* β-cesium lead bromide, uniaxially strained by -2% along [100]: HSE06 cell volume per atom 41.0 A^3/atom [observed: unstrained CsPbBr3 (Pnma): volume = 39.66 Å³/atom (293 K, diffraction)]
* HfNbCS (space group P3m1): r2SCAN cell volume per atom 14.3 A^3/atom
* CaNiIn5 (space group P4/mmm): r2SCAN cell volume per atom 22.7 A^3/atom
* Cr2Co2SiGe (space group P-6m2), (3+3) SL: PBEsol cell volume per atom 11.5 A^3/atom
* C8H11Cl2N3O4 (space group P-1): r²SCAN+rVV10 cell volume per atom 10.2 A^3/atom
* Na2Dy2B2TeO10 (space group P2_1/c): r2SCAN cell volume per atom 12.0 A^3/atom
* C21H15BiO6 (space group R3): r²SCAN+rVV10 cell volume per atom 9.8 A^3/atom [observed: volume = 10.52 Å³/atom (295 K, diffraction)]
* Fe2SnP (space group Pmmn): r2SCAN cell volume per atom 14.9 A^3/atom